Si3PH9 (#14) was studied in r²SCAN+rVV10, where its gap slope with pressure equals -349 meV/GPa, its computed gap slope with log volume equals 2.33 eV, its computed least direct gap slope with log volume equals 0.23 eV and its hydrostatic bulk modulus equals 6.7 GPa.
MnZnSrF6 (#149) was studied in r²SCAN+U, where its gap slope with pressure equals 2.0 meV/GPa, its computed gap slope with log volume equals -0.14 eV, its computed least direct gap slope with log volume equals -0.37 eV, its log moment slope with log volume equals 0.00 and its hydrostatic bulk modulus equals 69.0 GPa.
WMg3O6 (#148) was studied in r2SCAN, where its gap slope with pressure equals 13.0 meV/GPa, its computed gap slope with log volume equals -1.90 eV, its computed least direct gap slope with log volume equals -2.21 eV and its hydrostatic bulk modulus equals 146 GPa.
Within r2SCAN, rhombohedral B4C is found to have a gap slope with pressure of -1.3 meV/GPa, a computed gap slope with log volume of 0.29 eV, a computed least direct gap slope with log volume of 0.63 eV and a hydrostatic bulk modulus of 234 GPa. Measurements on B4C (R-3m) find a bulk modulus of 234.9 GPa (ceramic, 298 K, ultrasonic).
Within r2SCAN, ScP5 (#11) is found to have a gap slope with pressure of -14.3 meV/GPa, a computed gap slope with log volume of 1.02 eV, a computed least direct gap slope with log volume of 0.31 eV and a hydrostatic bulk modulus of 71.6 GPa.
TbH2Br (#166) was studied in r²SCAN+rVV10 (remark: 4f levels left out), where its gap slope with pressure equals -20.3 meV/GPa, its computed gap slope with log volume equals 0.68 eV, its computed least direct gap slope with log volume equals 0.28 eV and its hydrostatic bulk modulus equals 33.7 GPa.
BaO2 (#15) was studied in r2SCAN, where its gap slope with pressure equals 16.1 meV/GPa, its computed gap slope with log volume equals -1.07 eV and its hydrostatic bulk modulus equals 66.6 GPa. In the lab, BaO2 (I4/mmm) shows a bulk modulus of 105 GPa.
Within r2SCAN, chalcopyrite ZnGeP2 (#122) is found to have a gap slope with pressure of -15.6 meV/GPa, a computed gap slope with log volume of 1.32 eV, a computed least direct gap slope with log volume of 2.08 eV and a hydrostatic bulk modulus of 84.5 GPa. When ZnGeP2 (I-42d) is measured, the bulk modulus is 79 GPa (energy-dispersive x-ray diffraction in a diamond anvil cell).
Within r2SCAN, Bi5O7(NO3) (P21/c) is found to have a gap slope with pressure of -140 meV/GPa, a computed gap slope with log volume of 4.89 eV and a hydrostatic bulk modulus of 34.8 GPa.
Within r2SCAN, Y2As4O9 (#2) is found to have a gap slope with pressure of -17.7 meV/GPa, a computed gap slope with log volume of 0.62 eV, a computed least direct gap slope with log volume of 2.72 eV and a hydrostatic bulk modulus of 35.0 GPa.
AgS2O7 (#2) was studied in r2SCAN, where its gap slope with pressure equals 40.8 meV/GPa, its computed gap slope with log volume equals -1.10 eV, its computed least direct gap slope with log volume equals -1.09 eV, its log moment slope with log volume equals -0.45 and its hydrostatic bulk modulus equals 27.0 GPa.
C6H12Ga4O18P6 (P-1) was studied in r²SCAN+rVV10, where its gap slope with pressure equals 51.8 meV/GPa, its computed gap slope with log volume equals -1.95 eV, its computed least direct gap slope with log volume equals -1.07 eV and its hydrostatic bulk modulus equals 37.7 GPa.
Within r2SCAN, AlInCaS4 (#63) is found to have a gap slope with pressure of 31.2 meV/GPa, a computed gap slope with log volume of -1.74 eV, a computed least direct gap slope with log volume of -1.74 eV and a hydrostatic bulk modulus of 55.8 GPa.
Ruddlesden-Popper ZrBa2O4 (#139) was studied in r2SCAN, where its gap slope with pressure equals 6.1 meV/GPa, its computed gap slope with log volume equals -0.71 eV, its computed least direct gap slope with log volume equals -0.86 eV and its hydrostatic bulk modulus equals 116 GPa.
Within r2SCAN, Zn4P6ON12 (#217) is found to have a gap slope with pressure of 29.2 meV/GPa, a computed gap slope with log volume of -4.94 eV, a computed least direct gap slope with log volume of -4.20 eV and a hydrostatic bulk modulus of 169 GPa.
Within r²SCAN+rVV10, VSbSe4 (#12) is found to have a gap slope with pressure of -176 meV/GPa, a computed gap slope with log volume of 4.90 eV, a computed least direct gap slope with log volume of 4.47 eV, a log moment slope with log volume of 0.24 and a hydrostatic bulk modulus of 27.8 GPa.
C16H15CdClN2O2S (#2) was studied in r²SCAN+rVV10, where its gap slope with pressure equals -109 meV/GPa, its computed gap slope with log volume equals 1.34 eV, its computed least direct gap slope with log volume equals 1.10 eV and its hydrostatic bulk modulus equals 12.3 GPa.
Within r2SCAN, AgPdP2O7 (C2) is found to have a gap slope with pressure of -0.3 meV/GPa, a computed gap slope with log volume of 0.03 eV, a computed least direct gap slope with log volume of -0.23 eV, a log moment slope with log volume of 0.64 and a hydrostatic bulk modulus of 111 GPa.